compound & symmetry & system & method & remark & result & measured \\
\hline
In5GaCl8 & F-43m & - & r2SCAN+rVV10 & - & number of 3p electrons per chlorine atom in filled states 5.4; barycentre of the filled part of the Cl 3p band referenced to the valence band edge E$_{v}$ -3.02 eV & - \\
Sc$_{2}$PtZn$_{2}$ & Cmmm & - & r2SCAN & - & heat of formation -0.69 eV per atom & - \\
Rh (001)/Sr$_{2}$TiO$_{4}$ (001) (K2NiF4 structure) interface & - & - & r2SCAN+rVV10 with HSE06 band edges & - & φ$_{Bn}$ 0.85 eV & - \\
Sb$_{3}$O$_{4}$Cl & P2/c & (2 1 0)-oriented surface, top layer SbOCl, then Sb, from the bulk band edges & HSE06 & - & surface EA 2.77 eV & - \\
NbMoSe2Te2 & Cm & sheet, 2 layers & r2SCAN+D3(BJ) & - & energy of cleavage 0.54 J m-2 & - \\
SrPt$_{3}$P & I4mm & - & rev-vdW-DF2 & - & volume per atom 18.4 Å³/atom & - \\
kukharenkoite-(La) (Ba$_{2}$La(CO$_{3}$)$_{3}$F) & - & - & HSE06 & - & computed bandgap energy 6.60 eV & - \\
monoclinic cobalt diarsenide & - & holes & r2SCAN with spin–orbit coupling & The undoped crystal's own electrons and holes change the coefficient by 10 μV/K or more up to 10¹⁸ per cm³ at 300 K, up to 10²⁰ at 600 K and up to 10²⁰ at 900 K, and the second set's often at heavier doping and lower temperature too. Those values, of which some even have their sign reversed, hang on the gap, and on giving electrons and holes the same relaxation time. r2SCAN usually makes a gap too narrow. HSE06 gives these bands a gap of 0.28 eV & maximum power factor divided by relaxation time at room temperature 9.4 ×10¹⁰ W/(m K² s); maximum power factor divided by relaxation time at 600 K 21 ×10¹⁰ W/(m K² s); maximum power factor divided by relaxation time at 900 K 37 ×10¹⁰ W/(m K² s) & - \\
Mg$_{4}$ZrN$_{4}$ & P$\bar{1}$ & N monovacancy (V$_{N}$), Wyck. 2i, x/a = 0.02, y/b = 0.32, z/c = 0.88 & HSE06 & further charges may be stable & (3+/2+) charge transition level above the VBM 1.12 eV; (3+/2+) charge transition level below the CBM 1.29 eV; (2+/+) charge transition level above the VBM 1.14 eV; (2+/+) charge transition level below the CBM 1.27 eV; (+/0) charge transition level above the VBM 2.38 eV; (+/0) charge transition level below the CBM 0.03 eV & - \\
HfNb$_{2}$Re$_{3}$ & P4/mmm & - & r2SCAN & - & imaginary part of the interband dielectric function at 0.5 eV 33; imaginary part of the interband dielectric function at 0.75 eV 13; imaginary part of the interband dielectric function at 1 eV 21; imaginary part of the interband dielectric function at 1.25 eV 28; imaginary part of the interband dielectric function at 1.5 eV 25; imaginary part of the interband dielectric function at 2 eV 28 & - \\
Au8ZnIn2 & Immm & - & r2SCAN & - & average imaginary part of the interband relative permittivity (800–2500 nm) 44 & - \\
Na3AgF3Br & Pm-3m & - & PBEsol & doubtful & directionally averaged hole effective mass (harmonic mean) 1.472 m₀ & - \\
D03 Fe$_{3}$Ni & - & - & r2SCAN & - & volume dependence of the magnetic moment, ∂ln m/∂ln V 0.40; modulus of hydrostatic compression 188 GPa & - \\
Mo$_{3}$Ir$_{4}$Co & Cmm2 & - & r2SCAN & - & heat of formation -0.06 eV per atom & - \\
Na3AlF6 & I4/mmm & at 15 GPa & PBEsol & - & volume per atom 11.7 Å³/atom & Na3AlF6 (P21/c) at ambient pressure: volume 11.75 Å³/atom (diffraction) \\
copper(III) oxide & Fdd2 & n-type carriers & HSE06 with spin–orbit coupling & - & Seebeck coefficient S at T = 600 K and doping concentration 1e+18 cm⁻³ -686 uV/K; Seebeck coefficient S at T = 600 K and doping concentration 1e+19 cm⁻³ -488 uV/K; Seebeck coefficient S at T = 600 K and doping concentration 1e+20 cm⁻³ -293 uV/K; Seebeck coefficient S at T = 600 K and doping concentration 1e+21 cm⁻³ -116 uV/K & - \\
amorphous Al-Mg-Si-O (cation ratio Al:Mg:Si = 57:33:10) & - & - & r2SCAN+rVV10 & a learned potential made the glass & Cahill-Pohl minimum thermal conductivity at room temperature 1.4 W m⁻¹ K⁻¹; Cahill minimum lattice thermal conductivity κ$_{min}$ at high temperature 1.8 W m⁻¹ K⁻¹; longitudinal sound velocity v$_{l}$ 7.50 km s⁻¹; transverse acoustic velocity 4.16 km s⁻¹ & - \\
CdIn2Po4 & I-4 & - & r2SCAN+rVV10 & - & V$_{zz}$(Cd) -1.03 ×10²¹ V/m²; (V$_{xx}$ − V$_{yy}$)/V$_{zz}$ at the Cd site 0.00; V$_{zz}$(Po) -44.2 ×10²¹ V/m²; (V$_{xx}$ − V$_{yy}$)/V$_{zz}$ at the Po site 0.56 & - \\
Mn4Co5Zn & P4/mmm & - & r2SCAN & - & V$_{zz}$(Zn) -1.50 ×10²¹ V/m²; (V$_{xx}$ − V$_{yy}$)/V$_{zz}$ at the Zn site 0.00; magnitude of C$_{Q}$(Zn) 4.42 MHz; maximum zinc nuclear quadrupole resonance (NQR) frequency 1.33 MHz & - \\
Zr5Ni2Sb & I4/mcm & - & r2SCAN & - & number of 4d electrons per zirconium atom in filled states 3.1; DOS-weighted average of E − E$_{F}$ over occupied Zr 4d states -1.82 eV; number of 3d electrons per nickel atom in filled states 8.7; DOS-weighted average of E − E$_{F}$ over occupied Ni 3d states -2.45 eV; number of 5s electrons per antimony atom in filled states 1.5; DOS-weighted average of E − E$_{F}$ over occupied Sb 5s states -10.32 eV & - \\
MgCoTeO6 & P-31c & - & HSE06 & - & highest Co on-site moment magnitude within atom-centered spheres 0.97 μ_B & - \\
K$_{2}$TeSe$_{3}$ & P2$_{1}$/c & - & strained cells' levels (r2SCAN, without spin-orbit coupling) & - & electron DP constant 1.3 eV & - \\
In$_{4}$GaAl$_{3}$P$_{8}$ & P$\bar{4}$m2 & - & PBEsol & - & CBM effective mass 0.16 m₀ & - \\
CoSbTe & Pmn2$_{1}$ & - & r2SCAN & - & imaginary part of the interband dielectric function at 0.5 eV 0.29; imaginary part of the interband dielectric function at 0.75 eV 2.1; imaginary part of the interband dielectric function at 1 eV 5.3; imaginary part of the interband dielectric function at 1.25 eV 12; imaginary part of the interband dielectric function at 1.5 eV 21; imaginary part of the interband dielectric function at 2 eV 23 & - \\